DFT (PBEsol) gives Ru2FeNiAl4 (P4mm) a frequency of the lowest Γ-point optical mode (negative values denote imaginary frequencies) of 113.1 cm⁻¹.
DFT (PBEsol) predicts that ordered HgS0.25Se0.25Te0.5 (R-3m) (at 1.5 GPa) has a frequency of the lowest Γ-point optical mode (negative values denote imaginary frequencies) of -38.08 cm⁻¹.
DFT (PBEsol) gives Ge2Sn7C (R3m) a frequency of the lowest Γ-point optical mode (negative values denote imaginary frequencies) of 26.93 cm⁻¹.
In the lab, unstrained ZrCoBi (F-43m) shows a thermal conductivity of 8.9 W/(m K) (polycrystal, 295 K, less the electrons' part, laser flash). r2SCAN meta-GGA gives ZrCoBi (F-43m) (+1% uniaxial deformation along [110]) a frequency of the lowest Γ-point optical mode (negative values denote imaginary frequencies) of 173.7 cm⁻¹, an average κL at 300 K of 16.97 W m⁻¹ K⁻¹ and an orientation-averaged phonon thermal conductivity at 300 K for isotopically pure material of 17.33 W m⁻¹ K⁻¹.
PET-OMAD-S+D3(BJ) (machine-learned potential) gives rubidium dibromoiodide (RbIBr2) (R-3m) a frequency of the lowest Γ-point optical mode (negative values denote imaginary frequencies) of 44.08 cm⁻¹.
r2SCAN meta-GGA predicts that Cd6PtAg (Amm2) has a frequency of the lowest Γ-point optical mode (negative values denote imaginary frequencies) of 26.77 cm⁻¹.
PET-OMat-S (machine-learned potential) predicts that cadmium diphosphide (CdP2) (Pna2_1) (ε_biax = +2.4% in the (001) plane) has a frequency of the lowest Γ-point optical mode (negative values denote imaginary frequencies) of 52.98 cm⁻¹.
optB88-vdW predicts that B19 TiPd (Pmma) (under +3.38% shear between [001] and [100]) has a frequency of the lowest Γ-point optical mode (negative values denote imaginary frequencies) of 73.10 cm⁻¹.
MACE-MPA-0 (machine-learned potential) predicts that Ni2Ti3Cu3Al2 (Pm) has a frequency of the lowest Γ-point optical mode (negative values denote imaginary frequencies) of 99.81 cm⁻¹.
MACE-MPA-0 (machine-learned potential) gives dititanium nitride (Ti2N) (P-3m1) (under +3.6% shear between [11-20] and [1-100]) a frequency of the lowest Γ-point optical mode (negative values denote imaginary frequencies) of 181.4 cm⁻¹.
PET-MAD-S 1.6 (machine-learned potential) predicts that LiCu3TiTe4 (P-43m) has a frequency of the lowest Γ-point optical mode (negative values denote imaginary frequencies) of 53.25 cm⁻¹.
HSE06 hybrid DFT predicts that HfZn3 (Pm-3m) has a frequency of the lowest Γ-point optical mode (negative values denote imaginary frequencies) of 114.1 cm⁻¹.
r2SCAN meta-GGA gives TiNbRu (I4mm) a frequency of the lowest Γ-point optical mode (negative values denote imaginary frequencies) of 173.5 cm⁻¹.
SG4 gives Mg2ScSn (P4/mmm) a frequency of the lowest Γ-point optical mode (negative values denote imaginary frequencies) of 143.8 cm⁻¹.
PET-MAD-S 1.6 (machine-learned potential) gives Pb4GeSn3 (Amm2) (-0.8% biaxial strain in the (010) plane) a frequency of the lowest Γ-point optical mode (negative values denote imaginary frequencies) of 21.25 cm⁻¹.
DFT-LDA gives Mo2Si (I4/mcm) (under +5.4% shear between [100] and [001]) a frequency of the lowest Γ-point optical mode (negative values denote imaginary frequencies) of 143.5 cm⁻¹.
vdW-DF3-opt1 gives L12 TiIr3 a frequency of the lowest Γ-point optical mode (negative values denote imaginary frequencies) of 129.5 cm⁻¹.
PET-MAD-S 1.6+D3(BJ) (machine-learned potential) predicts that As2OSeS (P1) (-2.4% biaxial strain in (010), no Poisson relaxation) has a frequency of the lowest Γ-point optical mode (negative values denote imaginary frequencies) of 46.62 cm⁻¹.
DFT (PBEsol) gives CsKZrF6 (P312) (-4.5% biaxial strain in (10-10), no Poisson relaxation) a frequency of the lowest Γ-point optical mode (negative values denote imaginary frequencies) of -37.54 cm⁻¹, a direction-averaged optical dielectric constant of 2.039 and a zero-frequency electronic refractive index (directional average) of 1.428.
r2SCAN meta-GGA predicts that Au7Cu (Fm-3m) has a frequency of the lowest Γ-point optical mode (negative values denote imaginary frequencies) of 36.03 cm⁻¹.
r2SCAN meta-GGA gives Ga2Al5As2Sb5 (R3m) a frequency of the lowest Γ-point optical mode (negative values denote imaginary frequencies) of 31.19 cm⁻¹.
HSE06 hybrid DFT gives yttrium oxide (Y2O3) (P6_3/mmc) a frequency of the lowest Γ-point optical mode (negative values denote imaginary frequencies) of 41.04 cm⁻¹.
PET-OMAD-S (machine-learned potential) gives Mg6ZnGa (Pm-3) a frequency of the lowest Γ-point optical mode (negative values denote imaginary frequencies) of 79.66 cm⁻¹.
MACE-MPA-0 (machine-learned potential) gives HgGaF5 (Immm) a frequency of the lowest Γ-point optical mode (negative values denote imaginary frequencies) of -55.42 cm⁻¹.
r2SCAN meta-GGA predicts that Cd4SnSe2Te3 (R3m) (fixed Pb4SnSe2Te3 cell) has a frequency of the lowest Γ-point optical mode (negative values denote imaginary frequencies) of -25.82 cm⁻¹.
MACE-MPA-0 (machine-learned potential) gives In2CuGa3O6 (C2/m) (ε_biax = +1.5% in the (001) plane) a frequency of the lowest Γ-point optical mode (negative values denote imaginary frequencies) of 47.71 cm⁻¹.
MACE-MPA-0 (machine-learned potential) gives Sn3Ge8C (P3m1) a frequency of the lowest Γ-point optical mode (negative values denote imaginary frequencies) of 28.95 cm⁻¹.
PET-MAD-S 1.6+D3(BJ) (machine-learned potential) predicts that LaY2F3At6 (Cm) has a frequency of the lowest Γ-point optical mode (negative values denote imaginary frequencies) of 41.48 cm⁻¹.
DFT-LDA gives MgRuSn (Pmmm) a frequency of the lowest Γ-point optical mode (negative values denote imaginary frequencies) of 123.4 cm⁻¹.
DFT (PBEsol) predicts that LaYSc2Au4Ga4 (C2/m) has a frequency of the lowest Γ-point optical mode (negative values denote imaginary frequencies) of 41.84 cm⁻¹.
DFT (PBEsol) gives ordered Rb0.5K0.5BrF (Cmcm) (ε_biax = +1.5% in the (100) plane) a frequency of the lowest Γ-point optical mode (negative values denote imaginary frequencies) of 38.16 cm⁻¹, a direction-averaged optical dielectric constant of 2.815 and a zero-frequency electronic refractive index (directional average) of 1.678.
DFT (PBEsol) gives Ti3In (I4/mmm) (+1% uniaxial strain along [001]) a frequency of the lowest Γ-point optical mode (negative values denote imaginary frequencies) of 133.3 cm⁻¹.